DFT results

formula	space group	system	method	remark	result	measured
Hf₂S₃Se	-	two-dimensional crystal	GLLB-SC	-	theoretical smallest direct gap 1.990 eV	-
Pt3TeS2Se3	Cm	sheet, 1 layer	HSE06+D3(BJ)	-	theoretical smallest direct gap 1.921 eV	-
PtZnF₆ (platinum zinc fluoride)	No. 148	at the lattice parameters of PtHgF₆	HSE	-	theoretical smallest direct gap 3.945 eV	-
CaMgSi (calcium magnesium silicide)	No. 216	-	HSE	-	theoretical smallest direct gap 1.720 eV	CaMgSi (Pnma): band gap 0.26 eV (photoemission)
zinc-blende GaSb	F-43m	+2.4% shear strain between [001] and [110]	HSE	-	theoretical smallest direct gap 0.701 eV; energy relative to the unstrained cell 2.347 meV/atom; shear stress 1.096 GPa	unstrained GaSb (cubic, F-43m): band gap 0.72 eV (300 K)
GeC	No. 194	-	DFT-LDA	-	theoretical smallest direct gap 0.355 eV	-
Bi₂Si₃O₉	No. 176	biaxial ε∥ = +1.5%, (101̄0) plane	r²SCAN	-	theoretical smallest direct gap 4.247 eV	-
MgPSe₃	No. 148	two-dimensional crystal, 2-layer	DFT-LDA	-	theoretical smallest direct gap 2.063 eV	-
Mg₂CdO₃ (magnesium cadmium oxide)	No. 164	biaxial ε∥ = +1.6%, (101̄0) plane	mBEEF	-	theoretical smallest direct gap 2.629 eV	-
N	No. 2	uniaxially strained by +1.5% along [010]	GAM	-	theoretical smallest direct gap 6.903 eV	N2 (Pa-3): optical gap 8.5 eV (film, 6 K, VUV absorption)
VMoNbS₆ (vanadium molybdenum niobium sulfide)	No. 8	+2% equibiaxial strain in (001), other strain components zero	HSE06+D3(BJ)	doubtful	theoretical smallest direct gap 0.321 eV	-
BeMg3S4	I-42m	-	HSE03	-	theoretical smallest direct gap 4.310 eV; hole mass (harmonic mean over directions) 0.640 m_e	-